DFT results

B3LYP predicts that rock-salt sodium fluoride has a Debye temperature of 487 K. When it is measured, the Debye temperature is 492 K (from elastic constants at 4.2 K).
HSE06+D3 gives rock-salt potassium iodide a Debye temperature of 142 K. Measurements on KI (Fm-3m) find a Debye temperature of 131 K (calorimetric, limit T to 0 K).
r²SCAN0 gives GdMnO3 (Pnma) a Debye temperature of 496 K. Experiment gives it a Debye temperature of 474 K (calorimetric, approximate, from low-temperature specific heat).